Q: What does r2SCAN+rVV10 give for a-Si0.88B0.12O1.94 (remark: a learned potential made the glass; the cells have voids)?
A: The longitudinal sound velocity is 5.65 km s⁻¹ and the shear wave velocity is 3.37 km s⁻¹.

Q: What does DFT-r2SCAN give for Ca2Ir2Ga3Al [No. 8]?
A: The real permittivity ε′ at 633 nm is -9.4 and the ε″(633 nm) is 13.

Task: estimate the DFT-r2SCAN result for Ho3Ni6Al2 [No. 229].
Answer: average volume per atom 16 Å3/atom
Experimentally, Ho3Ni6Al2 (Im-3m) has a volume of 15.96 Å³/atom (diffraction).

Q: What does r2SCAN+U give for BaFe2F7 [No. 2]?
A: The single-crystal elastic constant C45 is 3.1 GPa, the single-crystal elastic constant C46 is 5.5 GPa and the single-crystal elastic constant C56 is -0.6 GPa.

Task: estimate the DFT-r2SCAN result for CrZr3S6 [No. 148].
Answer: shortest Cr–S bond length 2.52 Å and shortest Zr–S bond length 2.56 Å

Q: What does DFT-r2SCAN give for the (112) face of Ir3Si [No. 140]?
A: The surface energy per unit area is 2.7 J m-2.

Task: estimate the r2SCAN+U result for Sr2InMoO6 [No. 14].
Answer: In 5s electron count per atom (filled states) 0.5, centre of gravity of the occupied In 5s states with respect to the top of the valence band -6.99 eV, In 5p electron count per atom (filled states) 0.7, centre of gravity of the occupied In 5p states with respect to the top of the valence band -4.98 eV, Mo 4d electron count per atom (filled states) 3.5 and centre of gravity of the occupied Mo 4d states with respect to the top of the valence band -4.98 eV

Task: estimate the DFT-r2SCAN result for calcium orthovanadate (Ca3V2O8) [No. 166] (remark: elastically unstable).
Answer: single-crystal elastic constant C11 136 GPa, single-crystal elastic constant C12 59.9 GPa, single-crystal elastic constant C13 84.5 GPa, single-crystal elastic constant C33 256 GPa, single-crystal elastic constant C44 -17.2 GPa and single-crystal elastic constant C14 12.6 GPa

Task: estimate the DFT-r2SCAN result for CoNi3 [I4/mmm].
Answer: unscreened plasma energy of the conduction electrons 6.86 eV, lowest unscreened intraband plasma energy over electric-field directions 6.53 eV, lowest-energy plasmon 11.62 eV, plasmonic quality factor −ε_1/ε_2 at 633 nm 0.45, solar energy absorption of an opaque layer 28 % and VLT (10 nm film) 17 %

Task: estimate the DFT-r2SCAN result for Ag6In3Ga2 [P-1].
Answer: V_zz at the Ga nucleus -7.27 ×10²¹ V/m², electric field gradient asymmetry η at the gallium nucleus 0.85, modulus of the gallium nuclear quadrupole coupling e²Qq/h 30.0 MHz and highest ν_NQR(Ga) 16.8 MHz

Q: What does r2SCAN+D4 give for La4FeSb2S10 [No. 57] (remark: in its own antiferromagnetic order)?
A: The net spin moment is 0.0 μB per atom.

Q: What does r2SCAN+rVV10 give for P-4m2 AlInAs2(112) [zincblende (110)] on I-42d ZnSnAs2(110), fit 2 (remark: not checked against measurements)?
A: The valence band offset ΔE_v (positive if lower in the substrate) is -0.27 eV and the conduction band offset ΔE_c (positive if lower in the substrate) is 0.58 eV.